Compound & Space group & Case & Theory & Remark & Result & measured \\
\hline
Ag5InF8 & C2/m & - & HSE06 & - & calculated VBM–CBM gap 2.31 eV & - \\
MnRhTaO6 & P42nm & - & r²SCAN+U & - & B/G ratio 2.40; compressional wave velocity 7.09 km s⁻¹; transverse wave speed cT 3.67 km s⁻¹; average sound velocity 4.10 km s⁻¹; Debye temperature 557 K; κL,min 1.7 W/mK & - \\
La(CN2)F & Cmcm & - & r²SCAN & - & bulk elastic modulus 105 GPa & - \\
Na2LiBi & P63/mmc & - & PET-MAD-S 1.6+D3(BJ) (machine-learned potential) & - & minimum optical phonon frequency ω_min at the Γ point (imaginary modes negative) 42.41 cm^-1 & - \\
NaCl-type RbI & - & - & LAK & - & c33 34.3 GPa; c44 3.0 GPa; c66 3.0 GPa & C44 2.8 GPa (rock-salt) \\
Cs3Ti2Br9 & Cmc21 & - & HSE06 & - & electronic contribution to the dielectric constant 3.42; refractive index n 1.85; refractive index anisotropy (Δn) 0.087; electronic zero-frequency reflectivity R(0) 0.089; clamped-ion polarisability 49.6 Å³ per formula unit & - \\
In2Te5 & C2/m & - & rVV10 & doubtful & hole effective mass (harmonic mean over directions) 0.512 m_0 & - \\
Cu2SiS3 & Cmc21 & - & r²SCAN & - & averaged Cu self-IFC 67 N/m; averaged Si self-IFC 266 N/m; averaged S self-IFC 179 N/m & - \\
KTlS3 & Cc & P substituting for S (next to 2 S), 1 in 24 & PBEsol & - & calculated energy gap between occupied and unoccupied states 0.191 eV & - \\
CuPdAu2In & P3m1 & - & PBEsol & - & formation energy from the elements -0.14 eV per atom & - \\
ordered Hf0.5Ti0.5B2 & P6/mmm & - & PBEsol & - & average volume per atom 9.1 Å^3/atom & - \\
Ag6Mo2O7ClF3 & P3m1 & holes & r²SCAN with spin–orbit coupling & - & thermoelectric power (TEP) at 300 K with doping of 1e+18 per cubic centimetre 658 uV/K; thermoelectric power (TEP) at 300 K with doping of 1e+19 per cubic centimetre 460 uV/K; thermoelectric power (TEP) at 300 K with doping of 1e+20 per cubic centimetre 267 uV/K; thermoelectric power (TEP) at 300 K with doping of 1e+21 per cubic centimetre 88 uV/K & - \\
CaTa4O8 & Cm & - & r²SCAN & - & plasma frequency 1.89 eV; root-mean-square Fermi velocity 3.65 ×10⁵ m/s; bulk resistivity × electron mean free path 52.5 ×10⁻¹⁶ Ω m²; ħω_p,min 1.28 eV; Drude plasma energy (maximum over directions) 2.31 eV; product of bulk resistivity and mean free path (ρ0λ) along the optimal axis 39.2 ×10⁻¹⁶ Ω m² & - \\
Sc2Ga2Sn & P4/mbm & - & r²SCAN & - & mean Bader atomic volume of scandium 12.5 Å3; mean Bader atomic volume of gallium 22.9 Å3; mean Bader atomic volume of tin 28.3 Å3 & - \\
BaPtO3 & C2/m & - & r²SCAN & - & hydrostatic pressure coefficient of the energy gap 8.4 meV/GPa; calculated bandgap volume deformation potential αV -0.66 eV; calculated rate of change of the minimum vertical gap with the natural logarithm of volume -1.38 eV; bulk modulus B 77.9 GPa & - \\
Ti2NP & P63/mmc & - & PET-OMat-S (machine-learned potential) & - & minimum optical phonon frequency ω_min at the Γ point (imaginary modes negative) 159.7 cm^-1 & - \\
skippenite (Bi2TeSe2) & R-3m & - & HSE06 & - & calculated VBM–CBM gap 1.19 eV & Bi2TeSe2 (alloy, R-3m): band gap 0.25 eV (ARPES at 10-80 K) \\
a-ZrAlSrLaON (25.9 at.% Zr, 6.9 at.% Al, 5.7 at.% Sr, 2 at.% La, 36.9 at.% O and 22.6 at.% N) & - & - & r²SCAN+rVV10 & a learned potential made the glass & constant-volume specific heat (harmonic approximation, 100 K) 0.181 J g⁻¹ K⁻¹; constant-volume specific heat (harmonic approximation, 150 K) 0.275 J g⁻¹ K⁻¹; constant-volume specific heat (harmonic approximation, 200 K) 0.349 J g⁻¹ K⁻¹; constant-volume specific heat (harmonic approximation, 250 K) 0.404 J g⁻¹ K⁻¹; constant-volume specific heat (harmonic approximation, 300 K) 0.445 J g⁻¹ K⁻¹; constant-volume specific heat (harmonic approximation, 400 K) 0.496 J g⁻¹ K⁻¹ & - \\
CoRuTe4 & P21/c & - & r²SCAN & - & average volume per atom 22.1 Å^3/atom & - \\
AgCrSnCl6 & P312 & - & r²SCAN+U+rVV10 & - & effective mass of conduction electrons within the a–b plane 2.3 m_0; effective mass of electrons along the crystallographic c axis 1.5 m_0 & - \\
Li2In2Se3S & C2 & - & r²SCAN+rVV10 & - & energy above the convex hull 2 meV/atom; crystal binding energy relative to isolated atoms 3.51 eV per atom; ρ_calc 4.26 g/cc & - \\
TlCdF3 & R3c & - & r²SCAN & - & nearest-neighbour bond length d(Cd–F) 2.22 angstrom; nearest-neighbour bond length d(Tl–F) 2.79 angstrom & - \\
BiCuW2O8 & P-1 & V(Bi) defect, defect formation energy minimized over growth conditions & r²SCAN with HSE06 band edges & further charges may be stable & defect formation enthalpy with the Fermi energy at midgap -0.42 eV & - \\
LaPdAl3 & I4mm & - & r²SCAN & - & ħω_p (intraband, unscreened) 4.45 eV; minimum unscreened ħω_p over polarizations 4.05 eV; lowest bulk plasmon energy 13.20 eV; −ε′/ε″ (633 nm) 0.36; total solar absorptance of an opaque surface 40 %; luminous transmittance of a 10 nm thick film 27 % & - \\
Ca2Sb2O2Se3 & C2/m & - & HSE06 with spin–orbit coupling & - & intrinsic S(900 K) along the σ_max axis -28 uV/K; zero-doping Seebeck coefficient at 600 K in the second most conductive principal direction -23 uV/K; zero-doping Seebeck coefficient at 900 K in the second most conductive principal direction -3 uV/K & - \\
InSnBi & R3m & - & anisotropic Eliashberg theory in PBEsol & - & superconducting critical temperature Tc (anisotropic Migdal–Eliashberg) 5.8 K & - \\
Sr2Au4In2Al & I4/mmm & - & r²SCAN & - & principal EFG component Vzz at the In site 1.39 ×10²¹ V/m²; η of the EFG at In 0.00; absolute value of the nuclear quadrupole coupling constant of indium 25.9 MHz; highest NQR transition frequency for In 4.32 MHz; principal EFG component Vzz at the Al site 3.21 ×10²¹ V/m²; η of the EFG at Al 0.00 & - \\
CaAg2Te2 & P-3m1 & - & r²SCAN with spin–orbit coupling & - & intrinsic Seebeck coefficient along the a axis at 900 K -328 uV/K; Seebeck coefficient along c at zero doping and T = 900 K -465 uV/K & - \\
CdHg3STe3 & Amm2 & -0.8% biaxial strain in the (001) plane & PBEsol & - & total energy per atom referenced to zero strain 0.506 meV/atom; direction-averaged in-plane stress σip (positive for tension) -0.319 GPa & - \\
Sr2RhIrN2 & Pmmm & - & r²SCAN & - & reflectance dip wavelength 480 nm; reflectance at the dip 37 % & - \\
Rb2ClBr & P4/mmm & - & r²SCAN & - & average volume per atom 39.0 Å^3/atom & - \\
NaLuGeO4 & Pnma & - & r²SCAN & - & principal EFG component Vzz at the Na site 1.32 ×10²¹ V/m²; η of the EFG at Na 0.56; absolute value of the nuclear quadrupole coupling constant of sodium 3.32 MHz; highest NQR transition frequency for Na 1.75 MHz; principal EFG component Vzz at the Lu site 16.8 ×10²¹ V/m²; η of the EFG at Lu 0.60 & - \\